Crystal	Symmetry	Case	Functional	Remark	Result	experiment
V4Ag3S8	Cm, No. 8	-	r²SCAN	-	C11 130 GPa; C12 42.0 GPa; C13 45.4 GPa; C22 128 GPa; C23 43.6 GPa; C33 129 GPa	-
In3GaGe4O14	R-3m	-	MACE-MPA-0 (machine-learned potential)	-	elastic constant C44 106.0 GPa; Poisson's ratio (Hill) 0.336; isotropic aggregate V_P 6.462 km s⁻¹; S-wave velocity of the polycrystalline material 3.213 km s⁻¹; θ_D from elastic constants 487.3 K	-
ZrAg2CdS4	I-4, No. 82	-	r²SCAN+rVV10	-	computed minimum direct band gap 2.252 eV	-
12R-FeLiRb2F6	-	-	HSE06	-	computed E_g^dir 4.84 eV	-
La2Zn2BN3	Pmmn	-	r²SCAN	-	mass density 6.41 g cm⁻³; ΔE vs. competing phases 237 meV atom⁻¹; E_coh per atom 4.88 eV/atom; density of states at the Fermi level 0.14 per eV per atom	-
NdCd(110)/Sb2Te3(0001) stack	-	-	r²SCAN+rVV10	this method failed a lab check: work of separation	work of separation 1.51 J/m²	-
C10H6Ag2N10O6	C2/c, No. 15	-	r²SCAN+rVV10	-	ΔE_hull 545 meV atom⁻¹; E_coh per atom 4.74 eV/atom; mass density 2.59 g cm⁻³	-
amorphous Ti67Bi33 oxide	-	-	r²SCAN+rVV10	a learned potential made the glass; this method failed its lab check; its conductivities tend to be low	Allen-Feldman thermal conductivity at 100 K 0.388 W/(m K); Allen-Feldman thermal conductivity at 150 K 0.569 W/(m K); Allen-Feldman thermal conductivity at 200 K 0.703 W/(m K); Allen-Feldman thermal conductivity at 250 K 0.798 W/(m K); Allen-Feldman thermal conductivity at 400 K 0.953 W/(m K); Allen-Feldman thermal conductivity at 500 K 1.00 W/(m K)	-
Ga2Ru3MnZr6O2	Imm2, No. 44	-	r²SCAN+DMFT at 600 K with a fixed double counting, paramagnetic	-	computed paramagnetic-phase band gap from dynamical mean-field theory 0.0 eV; instantaneous local moment from dynamical mean-field theory 2.57 μB; long-lived local magnetic moment (DMFT) 1.56 μB	-
Rb2BeO2	C2/m	-	r²SCAN	-	effective mass of holes at 16° to the c-axis 4.1 m0; hole effective mass at 16 degrees from the direction perpendicular to the bc plane 18 m0; hole effective mass along [010] 26 m0	-
Zn3CuTi2 (21-30) surface	P63/mmc, No. 194	-	r²SCAN	-	work function Φ 4.2 eV	-
PuBiCs2O6	Fm-3m, No. 225	-	r²SCAN+U	-	V_zz(Cs) -0.019 ×10²¹ V/m²; EFG asymmetry (Cs) 0.00; absolute value of eQV_zz/h at the cesium nucleus 0.0016 MHz; Cs NQR frequency ν_NQR (highest line) 0.0003 MHz; V_zz(O) 8.58 ×10²¹ V/m²; EFG asymmetry (O) 0.00	-
NbTi2SiC4	P3m1	-	HSE06	-	lowest ω_opt(Γ) (< 0 if imaginary) 98.20 cm⁻¹	-
AlCuOTe	P4/nmm, No. 129	-	r²SCAN	-	modulus of the electron spin polarization P(E_F) 37 %	-
RbAcS2O8	P-1, No. 2	-	r²SCAN	-	electron effective mass 0.51 m0	-
Ni4VHfSi4	Cmmm, No. 65	-	r²SCAN	doubtful: a missing or small moment may come from starting with too little spin, or none	mass density 7.475 g cm⁻³; mean distance to the closest neighbouring atom 2.348 Å; unit cell dimension a 5.101 Å; lattice parameter b 9.858 Å; unit cell dimension c 5.094 Å; average distance from the V site to its 16 nearest neighbors 2.922 Å	-
TaNb2MoCo2	Fmm2	-	r²SCAN	-	ρλ figure of merit along the worst transport axis 16.0 ×10⁻¹⁶ Ω m²	-
PtRuLa2Si6	Amm2, No. 38	-	r²SCAN	-	formation enthalpy -0.8 eV/atom	-
ZrPdZn2	Cmcm	-	r²SCAN	-	spectral extent of optical hyperbolicity 0.00 eV; average interband dielectric loss factor ε″ over the 800–2500 nm band 39	-
Li2GeF6	P42/mnm	at 300 K	r²SCAN	-	lattice contribution to the thermal conductivity 3.7 W/(m K); isotopically pure κ_ph 3.7 W/(m K); lattice thermal conductivity of a polycrystal with 100 nm grains 3.1 W/(m K); lattice contribution to the thermal diffusivity 1.1 mm²/s; isochoric volumetric heat capacity 3.25 MJ/(m³ K); anharmonic phonon linewidth as a percentage of phonon frequency (weighted by heat capacity) 4.8	-
Mn4Si7	P-4c2	-	r²SCAN	-	maximum atomic magnetic moment μ_max 0.67 μB; net magnetization 0.00 T	-
CoLaGe3 (101) surface	I4mm, No. 107	terminated by La over Ge	r²SCAN	-	work function Φ 2.1 eV	-
C11H16Cl3N5Pd	P-1, No. 2	-	HSE06	-	computed E_g^dir 3.91 eV; computed band gap including spin-orbit coupling 3.81 eV	-
CuCrS2	R3m	-	HSE06	-	computed E_g^dir 2.21 eV	CuCrS2 (R3m): smallest direct gap = 1.21 eV (nanostructure, UV-vis-NIR absorption)
C13H11N3O2	Cc, No. 9	-	r²SCAN+rVV10	-	per-atom electron population of the occupied N(2p) states 2.7; nitrogen 2p band centre (filled states only, valence band top at zero) -6.10 eV	-
Cr2AlC(0001)/hexagonal CdS(11-20) stack, lattice match 3	-	-	r²SCAN+rVV10	this method failed a lab check: work of separation	work of separation 2.44 J/m²	-
TiLiNa2F6	P21/c, No. 14	-	r²SCAN+U shifted to the HSE06 gap	-	long-wavelength limit of the optical refractive index n_∞ 1.44; high-frequency dielectric constant 2.08; refractive index n (λ = 589 nm) 1.45; birefringence in the long-wavelength limit 0.009; Δn at 589 nm 0.009; Abbe value 75	-
KMnSbI6	P312	-	r²SCAN+U+rVV10	-	V_zz(I) 31.9 ×10²¹ V/m²; EFG asymmetry (I) 0.95; absolute value of eQV_zz/h at the iodine nucleus 531 MHz; I NQR frequency ν_NQR (highest line) 142 MHz	-
6H-Ta2Ba4O9 (0001) surface	P63/m, No. 176	-	r²SCAN	-	surface formation energy 0.7 J/m²	-
PbZr3Sr4O12	Im-3m, No. 229	-	r²SCAN	-	volume 14 Å³ per atom	-
HfZrSnS6	Cm	-	HSE06+D3(BJ)	-	directionally averaged hole effective mass (harmonic mean) 0.586 m0; Voigt–Reuss–Hill shear modulus 28.06 GPa; VRH-averaged elastic modulus E 69.36 GPa; largest normal-mode wavenumber at the simulation cell's Brillouin-zone center 353.4 cm⁻¹; excess enthalpy over a mechanical mixture of C2/m Hf2SnS6 and C2/m Zr2SnS6 0.223 meV atom⁻¹; Poisson's ratio (Hill) 0.236	-
Y2CuAgGa2	P3m1	-	r²SCAN	-	mean Bader atomic volume of yttrium 16.0 Å^3; mean Bader atomic volume of copper 20.1 Å^3; mean Bader atomic volume of silver 24.3 Å^3; mean Bader atomic volume of gallium 22.3 Å^3	-